Calculated properties

Formula; Space group; System; measured; Method; Result
Mn3(PO4)2; P21/c; -; Mn3(PO4)2 (phase not stated): density 3.798 g/cm³ (X-ray cell); r2SCAN+U; "formation energy relative to the convex hull 0.0 meV per atom; density 3.75 g/cm^3"
TiCoAl5; P4/mmm, no. 123; neutral Ti vacancy (VTi), periodic cell with 28 atoms; -; SCAN; mean density of states in a window of roughly ±0.4 eV centred on E_F 0.368 states/eV per atom
LiSi2N3; Cmc21, no. 36; calculated at 600 K; -; r²SCAN; "phonon frequency below which 50% of the heat is carried 153 cm⁻¹; phonon frequency below which 90% of the heat is carried 332 cm⁻¹"
CoVWN4; Pmma, no. 51; -; -; r²SCAN; "largest site-resolved magnetic moment 0.72 μB; magnetization 0.35 T; abs((N_↑ − N_↓)/(N_↑ + N_↓)) at E_F 60 %; energy advantage of parallel spin alignment over the best alternative arrangement 10 meV per magnetic atom"
BaPb2; P-3m1, no. 164; -; -; HSE06 with spin-orbit coupling; "E_g (HSE06+SOC) 0.00 eV; E_inv (HSE06, negative for inverted bands) -2.88 eV; HSE06 topologically non-trivial gap 0.00 eV"
RbSmMo2O8; Pbcn, no. 60; F at the O position (FO), Wyckoff 8d, x = 0.24, y = 0.41, z = 0.68, optimal growth conditions for forming this defect; -; r2SCAN with HSE06 band edges; "ΔE_f(q = +1) with the Fermi energy at the VBM -2.45 eV; ΔE_f(q = 0) with the Fermi energy at the VBM 1.38 eV"
Ba4Pd4Te3Se; Imm2, no. 44; -; -; HSE06; enthalpy of mixing ΔH_mix from the P63/mmc end members BaPdTe and BaPdSe 6.997 meV per atom
Li3N(10-10)/TiPtGe(100) stack; -; -; -; r2SCAN+rVV10; "interfacial work of separation 1.96 J m-2; smallest cross-interface atomic separation 1.84 Å; potential step due to the interface dipole -2.88 eV"
RbCsAg2Te2; C2/m; -; -; r²SCAN; maximum phonon frequency at Γ (simulation cell) 139.6 cm⁻¹
Ti5Mo; P-1, no. 2; -; -; r²SCAN; "occupation n_3d per Ti atom 2.9; titanium 3d band centre (filled states only, Fermi level at zero) -1.25 eV; occupation n_4d per Mo atom 5.5; molybdenum 4d band centre (filled states only, Fermi level at zero) -1.83 eV"
ZnAs; Pbca, no. 61; -; band gap 0.9 eV (diffuse reflectance); DD-r2SCANH with spin-orbit coupling; calculated band gap 0.88 eV
C8H7N3O; P21/c, no. 14; -; -; r2SCAN+rVV10; energy separation ΔE to the next valence band 0.00 eV
In8SbAs7; F-43m, no. 216; In 3d XPS peak, reference: indium, in space group 139; -; r²SCAN; "binding energy relative to the Fermi level 443.94 eV; XPS binding energy shift 0.04 eV; initial-state core-level shift -0.33 eV; core-hole screening contribution to the binding energy shift 0.37 eV"
VO2Te; C2/m, no. 12; -; -; r2SCAN+U+rVV10; "bare Drude plasma energy 7.25 eV; smallest eigenvalue of the unscreened plasma frequency tensor 0.26 eV; lowest plasmon energy ħω_pl 12.34 eV; plasmonic FOM (−Re ε/Im ε) at 633 nm 1.6; opaque-surface solar absorptance α_sol 40 %; luminous transmittance T_lum for a 10 nm thin film 55 %"
CoRh2; Cm; -; -; r²SCAN; bulk modulus B_0 242 GPa
monoclinic Li2ZrO3; -; -; smallest direct gap 5.5 eV (powder, UV-vis diffuse reflectance); HSE06; calculated band gap 5.60 eV